paracelsian-type Ga2O8Si2Sr, strontium vacancy (V_Sr)
functional: r2SCAN with HSE06 band edges
remark: further charges may be stable
unpaired-spin count for q = -1: 1
unpaired-spin count for q = -2: 0.00

chalcopyrite As2BeSi, carbon atom occupying an arsenic lattice site (C_As), optimal growth conditions for forming the defect
functional: r2SCAN with HSE06 band edges
energy of formation for net charge 0 with the electron chemical potential at the VBM: 2.37 eV
energy of formation for net charge -1 with the electron chemical potential at the VBM: 2.42 eV

MoSe4W in P-6m2
functional: HSE06
calculated smallest direct gap: 1.67 eV
bandgap calculated with spin–orbit coupling (SOC): 1.30 eV
calculated direct band gap with SOC: 1.36 eV
observed: Mo0.5W0.5Se2 (monolayer, P63/mmc): optical gap 1.57 eV (monolayer, 300 K, photoluminescence); MoSe4W (alloy, P63/mmc): smallest direct gap 1.56 eV (optical absorption at room temperature)

CuMoTiZr in F-43m
functional: r2SCAN
4d-projected local density of states at the Fermi level per eV per zirconium atom: 0.76
3d-projected local density of states at the Fermi level per eV per titanium atom: 0.96
4d-projected local density of states at the Fermi level per eV per molybdenum atom: 0.52
3d-projected local density of states at the Fermi level per eV per copper atom: 0.17

GaNaS4Si in Cmcm
functional: r2SCAN
electron effective mass m_n* (density of states): 0.56 mₑ
effective density of states in the conduction band at room temperature: 1e+19 per cm³
spacing of the two lowest CBs: 0.37 eV
m_h: 1.4 mₑ
hole DOS effective mass: 4.2 mₑ
effective density of states in the valence band at room temperature: 2.2e+20 per cm³

O6PdPtSr2 in R-3
functional: r2SCAN
static dielectric constant: 51.3

Zr8Zn in I4/mmm
functional: r2SCAN
ρλ along the worst axis: 18.1 ×10⁻¹⁶ Ω m²

B4MgOs3 in Cmcm
functional: r2SCAN
unscreened intraband plasma energy: 3.54 eV
lowest of the three principal unscreened plasma energies: 1.92 eV
solar absorptance of an opaque sample: 55 %
visible light transmittance of a 10 nm film: 32 %
spectral extent of optical hyperbolicity: 0.37 eV
average imaginary part of the interband relative permittivity (800–2500 nm): 14